DFT-r2SCAN run on I1 Na2 O6 Sc1 (R-3) (remark: doubtful) finished: hole mass (harmonic mean over directions) = 3.302 m_e
DFT-r2SCAN run on Eu1 Ir1 P1 (P2_13) finished: mean phonon frequency (Eu) = 91 cm-1, mean phonon frequency (Ir) = 120 cm-1, mean phonon frequency (P) = 335 cm-1
r2SCAN + spin-orbit coupling run on Co1 In3 La4 (P4/mmm) finished: orbital moments (spins along c, Co) = 0.068 μB, orbital moments (spins along a, Co) = 0.073 μB
DFT-r2SCAN run on TaW2Si6 (C222) finished: formation energy = -0.31 eV/atom
DFT (LDA) run on Bi1 Cs1 F6 Rb2 (R3) (remark: doubtful: it includes the strain energy of another functional's geometry) finished: formation energy = -2.78 eV/atom
r2SCAN + spin-orbit coupling run on C (carbon) (R-3m), electrons in the conduction band (remark: The undoped crystal's own electrons and holes change the coefficient by 10 μV/K or more up to 10²⁰ per cm³ at 300 K, up to 10²⁰ at 600 K and up to 10²⁰ at 900 K, and the second set's often at heavier doping and lower temperature too. Those values hang on the overlap, and on giving electrons and holes the same relaxation time. r2SCAN can close a real gap. HSE06 gives these bands no gap) finished: highest power factor over relaxation time (300 K) = 7.8 ×10¹⁰ W/(m K² s), highest power factor over relaxation time (600 K) = 13 ×10¹⁰ W/(m K² s), highest power factor over relaxation time (900 K) = 25 ×10¹⁰ W/(m K² s)
r2SCAN+rVV10 shifted to the HSE06 gap run on CsCdBrCl2 (P4/mmm) finished: refractive index at long wavelengths = 1.84, electronic permittivity = 3.38, refractive index at 589 nm = 1.88, birefringence at long wavelengths = 0.039, birefringence at 589 nm = 0.049, Abbe number = 24
DFT-r2SCAN run on Ca6Au5Sb (Immm) finished: shear modulus = 25 GPa, Young's modulus = 64 GPa
DFT-HSE06 run on ScNpO4(OH)2 (P-1) finished: calculated least direct gap = 2.99 eV, calculated band gap with spin-orbit coupling = 2.74 eV, calculated least direct gap with spin-orbit coupling = 2.74 eV
DFT-HSE06 run on epsilon-molybdenum trioxide, [100]–[010] shear strain: +4.5% finished: calculated band gap = 3.16 eV [measured: unstrained MoO3 (orthorhombic alpha-MoO3, Pnma): band gap 3.2 eV]
MACE-MPA-0 (machine-learned potential) run on O1 Sc2 Y2 (P4/mmm), P = 8 GPa finished: volume = 20.1 Å³/atom
DFT-PBEsol run on (010) Cr1 Nb1 Te5 surface (P2_1/m), t_film = 5.7 Å finished: largest spin moment on one atom = 3.349 μB
DFT-r2SCAN run on Au1 Gd3 Mg3 Tl2 (P-62m) finished: plasma frequency = 2.46 eV, rms Fermi velocity = 3.73 ×10⁵ m/s, resistivity times mean free path = 35.0 ×10⁻¹⁶ Ω m², lowest plasma frequency = 1.65 eV, highest plasma frequency = 3.57 eV, resistivity times mean free path along best axis = 18.2 ×10⁻¹⁶ Ω m²
HSE06 + spin-orbit coupling run on SiO2 (silica) (Ibam), electrons in the conduction band finished: highest power factor over relaxation time (300 K) = 3.0 ×10¹⁰ W/(m K² s), highest power factor over relaxation time (600 K) = 8.4 ×10¹⁰ W/(m K² s), highest power factor over relaxation time (900 K) = 15 ×10¹⁰ W/(m K² s)
DFT-r2SCAN run on Ga1 Ni1 Rh1 Ta1 (I-4m2) finished: states at Fermi level with spin-orbit coupling = 0.13 per eV per atom
DFT-r2SCAN run on Ge2 P2 Sr1 (P4_2mc) finished: highest polar longitudinal frequency = 380 cm-1